Computed values

We ran r²SCAN on AgP2 in P21/c (+2% biaxial strain in the (100) plane) and found that its calculated band gap is 0.9 eV. When Ga14RhSiN16 in Cm, #8 is calculated with HSE06, the calculated band gap is 2.1 eV. We ran GW (G0W0@r²SCAN) on Ti8O13 in R-3, #148 (start: r²SCAN) and found that its calculated band gap is 0.5 eV. When the Rb2In2As2O (010) surface in C2/m, #12 (film 10.7 angstroms in thickness) is calculated with HSEsol, the calculated band gap is 1.3 eV. When Ga2SiS in I-42d is calculated with G0W0 with spin-orbit coupling, the calculated band gap is 2.2 eV. When LuTaO4 in C2/m is calculated with HSEsol+SOC, the calculated band gap is 5.4 eV. We ran GW (G0W0@HSE06) on cubic BaSnO3 in Pm-3m, #221 and found that its calculated band gap is 3.4 eV. As measured, BaSnO3 (Pm-3m) has a band gap of 2.99 eV (cubic perovskite, single crystal, 300 K, optical absorption). When Cu2GeSe2S in Imm2, #44 is calculated with HSE06, the calculated band gap is 0.2 eV. We ran r²SCAN on C2H6Cl5SeTa in Cmc21, #36 and found that its calculated band gap is 2.5 eV. When Ti3Ga5 in Pmmm, #47 is calculated with HSE06, the calculated band gap is 0.0 eV. When the (110) surface of BaScAuS3 in Cmcm (7.6 Å film) is calculated with HSE06, the calculated band gap is 2.7 eV. We ran HSE06 on MnCr2Se4 in C2/m, #12 and found that its calculated band gap is 1.3 eV. When ZrSe3 in P21/m, #11 (under biaxial strain of -3% in the (001) plane) is calculated with HSE03+SOC, the calculated band gap is 0.3 eV. When unstrained ZrSe3 (ZrSe3 type, P21/m) is measured, the optical gap is 1.25 eV. When ReFeIr2 in P4/mmm, #123 is calculated with r²SCAN, the calculated band gap is 0.0 eV. When Cs3Pr2NdSe6 in C2/m, #12 is calculated with HSE06 (remark: 4f levels left out), the calculated band gap is 2.6 eV. When Mg3Ir4Al in P4/mmm, #123 is calculated with r²SCAN, the calculated band gap is 0.0 eV. We ran HSE06 on CaPtO3 in R-3 and found that its calculated band gap is 3.4 eV. When Zr3Ge3N8 in R-3m, #166 is calculated with r²SCAN, the calculated band gap is 1.6 eV. We ran HSE03 on TiSn3S6Se2 in C2, #5 (under biaxial strain of +1.6% in the (100) plane) and found that its calculated band gap is 0.8 eV. We ran GGA-PBEsol on Ta2O5 in Cmmm, #65 and found that its calculated band gap is 2.2 eV. Experiment gives Ta2O5 (phase not stated) a band gap of 4.0 eV (n-type). We ran LDA on CuPd2 in I4/mmm and found that its calculated band gap is 0.0 eV. We ran r²SCAN on Cu5As2 in Ibam and found that its calculated band gap is 0.0 eV. When BiCrF6 in R-3, #148 is calculated with GW (G0W0@r²SCAN), the calculated band gap is 5.4 eV. We ran HSE06 on TlDySe2 in R-3m (remark: 4f levels left out) and found that its calculated band gap is 1.8 eV. We ran r²SCANh on Zn16GeSi7O32 in Cm, #8 and found that its calculated band gap is 4.3 eV. We ran HSE06 on RbCeNbO5 in C2/c and found that its calculated band gap is 3.9 eV. We ran HSE06 on RaMn2O3 in Immm and found that its calculated band gap is 2.5 eV. When Rb3DyHo2O6 in C2/m, #12 is calculated with r²SCAN (remark: 4f levels left out), the calculated band gap is 4.1 eV. We ran HSE06 on C16H16Ag2F6N2O6S4 in P-1, #2 and found that its calculated band gap is 3.9 eV. We ran HSE06 on PbMg2O4 in Imma and found that its calculated band gap is 2.5 eV. We ran HSE06 on Au2InAlS2Se2 in C2, #5 and found that its calculated band gap is 2.3 eV. We ran HSE06 on Ca2Ti2SnO8 in C2/m, #12 and found that its calculated band gap is 4.7 eV.